Simulation summary

r2SCAN+rVV10 run on YTe₂ (P4/nmm, No. 129) finished: energy above hull = 40 meV/atom, cohesive energy = 4.49 eV/atom, states at Fermi level = 0.16 per eV per atom, unenhanced Sommerfeld coefficient = 1.14 mJ/(mol K²), density = 6.59 g/cm³, formation energy with spin-orbit coupling = -1.368 eV/atom
r2SCAN run on MnGa2AlS6 (C2/c) finished: isochoric heat capacity (50 K) = 47 J/(mol K), isochoric heat capacity (100 K) = 117 J/(mol K), isochoric heat capacity (200 K) = 194 J/(mol K), isochoric heat capacity (298 K) = 221 J/(mol K), isochoric heat capacity (600 K) = 242 J/(mol K), isochoric heat capacity (1000 K) = 247 J/(mol K)
r2SCAN run on GaPtCa₂O₆ (P2₁/c, No. 14) finished: energy above hull = 49 meV/atom, cohesive energy = 5.02 eV/atom, states at Fermi level = 0.42 per eV per atom, unenhanced Sommerfeld coefficient = 10.0 mJ/(mol K²), density = 6.52 g/cm³, formation energy with spin-orbit coupling = -2.070 eV/atom
r2SCAN+DMFT at 600 K with a fixed double counting run on rock-salt TiC (Fm-3m) finished: magnetic ions' share of the states at the poorer edge of the gap by DMFT, taken as 0 if there is no gap or a wide band sets it = 0.00 %, electronic heat capacity coefficient by DMFT = 0.570 mJ/(mol K²); vs lab value: Sommerfeld coefficient = 0.51 mJ/(mol K²) (B1 (NaCl type))
r2SCAN run on Cu₃Pt₂Ti₄ (P3̄m1, No. 164) finished: energy above hull = 88 meV/atom, cohesive energy = 5.10 eV/atom, states at Fermi level = 0.74 per eV per atom, unenhanced Sommerfeld coefficient = 15.66 mJ/(mol K²), density = 9.53 g/cm³, formation energy with spin-orbit coupling = -0.460 eV/atom
r2SCAN run on tribarium tungstate (Ba₃WO₆) (P1̄, No. 2) finished: isochoric heat capacity (50 K) = 65 J/(mol K), isochoric heat capacity (100 K) = 120 J/(mol K), isochoric heat capacity (200 K) = 180 J/(mol K), isochoric heat capacity (298 K) = 208 J/(mol K), isochoric heat capacity (600 K) = 237 J/(mol K), isochoric heat capacity (1000 K) = 245 J/(mol K)
PBEsol+DMFT run on SnNbTiHf (P4mm, No. 99) finished: electronic heat capacity coefficient γ = 7.664 mJ/(mol K²)
r2SCAN run on Ca4InSi3 (Pmm2) finished: energy above hull = 32 meV/atom, cohesive energy = 3.66 eV/atom, states at Fermi level = 0.18 per eV per atom, unenhanced Sommerfeld coefficient = 3.44 mJ/(mol K²), density = 2.91 g/cm³
r2SCAN run on Rh₂YP₂ (P4/nmm, No. 129) finished: energy above hull = 65 meV/atom, cohesive energy = 5.54 eV/atom, states at Fermi level = 0.43 per eV per atom, unenhanced Sommerfeld coefficient = 5.10 mJ/(mol K²), density = 7.45 g/cm³
r2SCAN run on GaSr₂Si (P2₁/m, No. 11) finished: energy above hull = 12 meV/atom, cohesive energy = 3.30 eV/atom, states at Fermi level = 0.52 per eV per atom, unenhanced Sommerfeld coefficient = 4.84 mJ/(mol K²), density = 3.85 g/cm³
r2SCAN run on quadruple perovskite Ru₄Cu₃LaO₁₂ finished: energy above hull = 9 meV/atom, cohesive energy = 5.12 eV/atom, states at Fermi level = 0.36 per eV per atom, unenhanced Sommerfeld coefficient = 17.2 mJ/(mol K²), density = 7.37 g/cm³; vs lab value: Sommerfeld coefficient = 137.6 mJ/(mol K²) (at a low temperature, from the specific heat, on a polycrystal)
PBEsol+DMFT run on SrRuIrO6 (P312) finished: electronic heat capacity coefficient γ = 28.854 mJ/(mol K²)